Simulation summary

formula & symmetry & system & method & result & expt. \\
\hline
rhombohedral AgScTe$_2$ (silver scandium telluride) & R$\bar{3}$m & - & HSE06 & calculated least direct gap 1.72 eV & - \\
orthorhombic CaBiO$_2$I & Cmcm & - & HSE06 & calculated least direct gap 4.12 eV; calculated band gap with spin-orbit coupling 3.46 eV; calculated least direct gap with spin-orbit coupling 3.61 eV & - \\
monoclinic TlFeCrS$_3$ (thallium iron chromium sulfide) & P2$_1$/m & - & HSE06 & calculated least direct gap 0.22 eV & - \\
monoclinic Ge$_3$Se$_7$ & C2 & - & r²SCAN+rVV10 & calculated least direct gap 1.39 eV & - \\
FrRbAu2 & Amm2 & - & HSE06 & calculated least direct gap 0.22 eV; calculated band gap with spin-orbit coupling 0.00 eV & - \\
monoclinic KTlAgCl$_3$ (potassium thallium silver chloride) & P2$_1$/m & - & HSE06 & calculated least direct gap 3.52 eV; calculated band gap with spin-orbit coupling 3.44 eV; calculated least direct gap with spin-orbit coupling 3.46 eV & - \\
monoclinic YbBeF$_4$ (ytterbium beryllium fluoride) & P2$_1$/c & - & HSE06 & calculated least direct gap 3.17 eV; calculated band gap with spin-orbit coupling 2.52 eV; calculated least direct gap with spin-orbit coupling 2.52 eV & - \\
La3CF5 & C2/c & - & r2SCAN & calculated least direct gap 2.45 eV & - \\
triclinic Nb$_2$Te$_4$O$_{13}$ & P$\bar{1}$ & - & HSE06 & calculated least direct gap 3.95 eV; calculated band gap with spin-orbit coupling 3.84 eV; calculated least direct gap with spin-orbit coupling 3.92 eV & - \\
triclinic Na$_4$P$_4$O$_{12}$·4H$_2$O & - & - & HSE06 & calculated least direct gap 7.19 eV; calculated band gap with spin-orbit coupling 7.12 eV & - \\
monoclinic Na$_2$MoS$_4$ (sodium molybdenum sulfide) & P2$_1$/m & - & r²SCAN+rVV10 & calculated least direct gap 1.50 eV & - \\
CsLiY2O4 & Cmcm & - & r2SCAN & calculated least direct gap 4.16 eV & - \\
LaInS2 & R-3m & - & HSE06 & calculated least direct gap 2.57 eV & - \\
cubic NaBiTe$_2$ (sodium bismuth telluride) & Fd$\bar{3}$m & - & HSE06 & calculated least direct gap 1.99 eV & - \\
monoclinic Rb$_2$Te$_5$ (rubidium telluride) & C2/m & - & HSE06 & calculated least direct gap 1.09 eV; calculated band gap with spin-orbit coupling 0.75 eV & - \\
Mg2Al2Te2S3 & P-3m1 & - & HSE06 & calculated least direct gap 3.70 eV; calculated band gap with spin-orbit coupling 2.80 eV & - \\
orthorhombic Zn$_3$(VO)$_2$(PO$_4$)$_4$ & Fmm2 & - & HSE06 & calculated least direct gap 3.15 eV; calculated band gap with spin-orbit coupling 3.10 eV & - \\
ScGaO3 & C2/c & - & GW (G0W0@r²SCAN) & calculated least direct gap 6.06 eV; quasiparticle weight at valence top 0.77; quasiparticle weight at conduction bottom 0.83; calculated band gap with spin-orbit coupling 5.92 eV; calculated least direct gap with spin-orbit coupling 6.06 eV & - \\
monoclinic C$_2$H$_5$N$_3$S$_2$ & P2$_1$ & - & HSE06 & calculated least direct gap 3.24 eV; calculated band gap with spin-orbit coupling 3.18 eV & - \\
rhombohedral ScInSe$_2$ (scandium indium selenide) & R$\bar{3}$m & - & HSE06 & calculated least direct gap 1.61 eV; calculated band gap with spin-orbit coupling 0.51 eV; density 5.15 g/cm³; energy above competing phases 42 meV/atom & - \\
triclinic C$_{15}$H$_{10}$BrClO & P$\bar{1}$ & - & r²SCAN+rVV10 & calculated least direct gap 2.21 eV & - \\
AcSCl & P21/c & - & HSE06 & calculated least direct gap 4.48 eV; calculated band gap with spin-orbit coupling 4.39 eV; calculated least direct gap with spin-orbit coupling 4.47 eV & - \\
orthorhombic MgZn$_4$O$_5$ (magnesium zinc oxide) & Cmc2$_1$ & - & HSE06 & calculated least direct gap 2.99 eV; density 5.10 g/cm³; energy above competing phases 15 meV/atom & Zn0.8Mg0.2O (alloy, Fm-3m): smallest direct gap 4.73 eV (film, abstract says band gap) \\
orthorhombic NH$_4$CaCl$_3$ & Pmc2$_1$ & - & HSE06 & calculated least direct gap 6.44 eV & - \\
monoclinic C$_5$H$_6$MnN$_2$O$_6$ & P2$_1$/c & - & HSE06 & calculated least direct gap 4.02 eV & - \\
trigonal LiCdScBr$_6$ (lithium cadmium scandium bromide) & P$\bar{3}$1c & - & HSE06 & calculated least direct gap 4.13 eV; calculated band gap with spin-orbit coupling 4.01 eV; calculated least direct gap with spin-orbit coupling 4.01 eV & - \\
ZnAl2SnP4 & I-4 & - & HSE06+D3 & calculated least direct gap 2.12 eV; calculated band gap with spin-orbit coupling 2.06 eV; density 3.61 g/cm³; energy above competing phases 0 meV/atom & - \\
triclinic C$_{12}$H$_{18}$Cl$_4$N$_4$Zn & P$\bar{1}$ & - & HSE06 & calculated least direct gap 4.08 eV; calculated band gap with spin-orbit coupling 3.99 eV & - \\
monoclinic In$_2$Se$_3$ (indium selenide) & Cc & - & HSE06 & calculated least direct gap 1.48 eV; calculated band gap with spin-orbit coupling 1.44 eV & In2Se3 (phase not stated): smallest direct gap 1.42 eV (direct), band gap 1.3 eV \\
rhombohedral Ca$_3$In$_2$(SeO$_3$)$_6$ & R$\bar{3}$c & - & HSE06 & calculated least direct gap 5.32 eV; calculated band gap with spin-orbit coupling 5.27 eV & - \\
tetragonal CoNbO$_4$ (cobalt niobium oxide) & I4$_1$md & - & HSE06 & calculated least direct gap 3.47 eV & - \\
orthorhombic Cs$_2$HgSe$_2$ (cesium mercury selenide) & Pbam & r2SCAN+rVV10 optimized structure & G0W0@r²SCAN & calculated least direct gap 3.77 eV & optical gap 3.0 eV (at an unstated temperature, by diffuse reflectance, on a powder) \\